DFT results

r2SCAN+U run on Mn3Cr4CmO12 (space group Im-3), at 600 K finished: volumetric heat capacity at constant volume = 3.76 MJ/(m³ K), size of cubic forces relative to harmonic forces in per cent for classical thermal motion = 20
r2SCAN+rVV10 run on Li2C6H4O8S2·2H2O (space group P-1) finished: cell volume per atom = 9.6 A^3/atom; vs experimental value: volume 10.08 Å³/atom (295 K, diffraction)